First-principles data

Compound & Space group & System & Functional & Remark & Result & experiment \\
\hline
K2Pb2Si2O7 & P-3 & - & HSE06+D3(BJ) & - & computed band gap 4.30 eV & - \\
orthorhombic GeS & - & isolated sheet, thickness of 2 layers & rev-vdW-DF2 & - & cleaving energy 0.53 J/m² & - \\
alpha-MoB2 & - & - & r2SCAN+SOC & - & enthalpy of formation -0.27 eV/atom & formation enthalpy = -96.2 kJ/mol (hexagonal, 298 K) \\
TiK2TeO6 & Fm-3m & - & r2SCAN meta-GGA & - & computed smallest valence-to-conduction band separation at the same k-point 2.01 eV & - \\
Ni3Ca2O6 & C2/m & - & r2SCAN+rVV10 & - & enthalpy of formation -1.87 eV/atom & - \\
alpha-AlLiO2 & - & -3% [0001] uniaxial strain & HSE06@PBE & - & computed band gap 8.37 eV & - \\
K2PtC2 & P-3m1 & - & r2SCAN meta-GGA & - & average volume per atom 23.7 Å3/atom & - \\
SnTiPt2 & Fm-3m & (1 1 0) slab & r2SCAN+rVV10 & perhaps lowered by a distortion & surface energy γ 1.29 J/m² & - \\
MnMoP & P21/m & - & r2SCAN meta-GGA & - & highest magnetic moment on any atom 3.46 μB; magnetisation μ0M 0.00 T; absolute spin polarisation at the Fermi level 0.0 %; ferromagnetic stabilization energy relative to the lowest competing magnetic order -38 meV per magnetic atom & - \\
FeBa2H6 & Fm-3m & - & r2SCAN with independent particles and r2SCAN's gap & - & IPA optical dielectric constant 4.56; polarization-dependent absorption edge shift 0.00 eV & - \\
WS2 grown at 1100 °C (anion share 0.8) with Ta at a doping level of 10^20.65 cm⁻³ & - & - & HSE06 defect energies with mass action & in holes, at the solubility limit & doping limit in cm⁻³ (log10) 20.75 & - \\
SnNi2Ti & Fm-3m & 4 GPa & PET-OMAD-S (machine-learned potential) & - & lowest zone-centre optic mode frequency (negative when imaginary) 128.8 cm^-1 & - \\
hexagonal NbB2 & - & 4 GPa & PET-OMAD-S (machine-learned potential) & without LO-TO splitting & highest-frequency Γ mode without LO–TO splitting 781 cm^-1 & - \\
1T-VCl2 & P-3m1 & - & r2SCAN+rVV10 & - & current spin polarization along the optimal direction 0.0 %; maximum altermagnetic spin splitting 0.00 eV; average AM spin splitting 0.000 eV & - \\
HgTl2GeS4 & I-42m & - & HSE06+D3 & - & enthalpy of formation -0.41 eV/atom & - \\
K2CuAs & Cmcm & - & r2SCAN meta-GGA & - & net spin moment 0.00 Bohr magnetons per atom & - \\
WSnO4 & Cc & - & r2SCAN meta-GGA & - & enthalpy of formation -1.97 eV/atom & WSnO4 (phase not stated): formation enthalpy = -1163 kJ/mol, or -2.009 eV/atom (298 K) \\
ceria (CeO2) & - & (001) biaxial strain, ε = +0.75% & DFT (PBEsol) & doubtful & electron effective mass m* 3.21 m_0 & - \\
OsS2 & P42/mnm & - & DFT (PBE) & - & mean density of states in a window of roughly ±0.2 eV centred on EF 0.272 states/eV per atom & - \\
B2 AlCo & - & +1.5% [110] uniaxial strain & EAM (force field) & - & lowest zone-centre optic mode frequency (negative when imaginary) 351.7 cm^-1 & - \\
SnSr3S4 & R3m & - & r2SCAN meta-GGA & - & average volume per atom 27.5 Å3/atom & - \\
Pt3Th3Sb4 & I-43d & gap: HSE06, wavelength: 589, thickness: 500 & r2SCAN+rVV10 & - & computed Kane parameter Ep for the transition across the lowest direct bandgap 0.01 eV & - \\
ZrSeS2 & Pm & isolated sheet, layer number N = 1 & PET-OMAD-S+D3(BJ) (machine-learned potential) & - & cleaving energy 0.59 J/m² & - \\
BaTeO3 & R3m & - & r2SCAN meta-GGA & without LO-TO splitting & highest-frequency Γ mode without LO–TO splitting 609 cm^-1 & BaTeO3 (P21/m): highest zone-centre phonon = 750 cm⁻¹ (infrared absorption) \\